First-principles data

We ran PET-OMat-S (machine-learned potential) on magnesite (MgCO3) (-1.5% (0001) biaxial strain) and found that its V/N is 9.5 Å³/atom. Experimentally, unstrained MgCO3 (R-3c) has a volume of 9.31 Å³/atom (297 K, diffraction). When Na2LiBiO4 in Fmmm is calculated with MACE-MPA-0+D3(BJ) (machine-learned potential), the V/N is 12.6 Å³/atom. We ran r²SCAN on BaSrCuGe2Si in Fmmm and found that its Vzz(Ge) is 7.48 ×10²¹ V/m², its ηQ(Ge) is 0.12, its modulus of the germanium nuclear quadrupole coupling e²Qq/h is 35.5 MHz, its highest nuclear quadrupole resonance frequency of germanium is 5.90 MHz, its Vzz(Si) is 2.47 ×10²¹ V/m² and its ηQ(Si) is 0.56. When FeGeMoO6 in P42nm is calculated with r2SCAN+U shifted to the HSE06 gap, the refractive index for 589 nm light polarised normal to the c axis is 2.69 and the refractive index along the c axis at 589 nm is 2.83. When BaCu2F8 in C2 is calculated with r²SCAN, the conduction-band density-of-states effective mass is 17 m0, the effective conduction band density of states (300 K) is 1.7e+21 per cm³, the splitting between the lowest and second-lowest conduction bands is 0.01 eV, the hole effective mass is 11 m0, the m*_DOS,h is 25 m0 and the valence band effective density of states Nv at room temperature is 3.2e+21 per cm³. When Sc2ZrTiP4 in P2/m is calculated with r²SCAN, the interband ε2 at 0.5 eV is 18, the interband ε2 at 0.75 eV is 13, the interband ε2 at 1 eV is 12, the interband ε2 at 1.25 eV is 11, the interband ε2 at 1.5 eV is 11 and the interband ε2 at 2 eV is 11. We ran r²SCAN on CrFeAs in P-62m and found that its formation energy is -0.14 eV per atom. We ran r²SCAN on Ag2CuPSe4 in I-4 (remark: has imaginary modes) and found that its high-frequency dielectric constant is 10.2, its refractive index is 3.19, its optical birefringence is 0.034, its reflectivity below the band gap is 0.274, its optical polarizability is 33.6 Å³ per formula unit and its ωLO,max is 376 1/cm. We ran HSE06 on a Si-on-Al antisite in Al2Si2O7 in C2/c and found that its donor level (1+/0) above Ev is 6.31 eV, its donor level (1+/0) below Ec is 0.88 eV, its acceptor level (0/1-) above Ev is 6.33 eV, its acceptor level (0/1-) below Ec is 0.86 eV, its double acceptor level (1-/2-) above Ev is 6.48 eV and its double acceptor level (1-/2-) below Ec is 0.71 eV. When LuAgO2 in P63/mmc is calculated with PBEsol, the computed band-gap energy is 2.22 eV. When Cu2C4N2H4IBr in P1 is calculated with rVV10, the formation energy is -0.16 eV per atom. We ran r²SCAN on Ga4Al2Bi in C2/m and found that its color coordinate L* is 94, its redness (a*) is 0.00, its CIELAB yellow-blue coordinate b* is 0.00 and its CIELAB chroma C* is 0.00. We ran r²SCAN on Zn3FeCr8S16 in R3m and found that its iron site moment is -3.24 Bohr magnetons. We ran HSE06+SOC on positive charge carriers (holes) in rock salt GeSe in Fm-3m and found that its peak relaxation-time-normalized power factor at room temperature is 9.2 ×10¹⁰ W/(m K² s), its peak relaxation-time-normalized power factor at 600 K is 60 ×10¹⁰ W/(m K² s) and its peak relaxation-time-normalized power factor at 900 K is 130 ×10¹⁰ W/(m K² s). When Sc2SeS2 in Fddd (element: S) is calculated with BSE on r2SCAN, the BSE core-exciton binding energy of the first S K-edge peak is -1.3 eV and the sulfur K-edge XANES linear dichroic signal is 0.04 Mb. When YNi4B in P6/mmm is calculated with r²SCAN, the plasma energy ħω_p along a is 2.8 eV and the plasma energy along the c axis is 4.8 eV.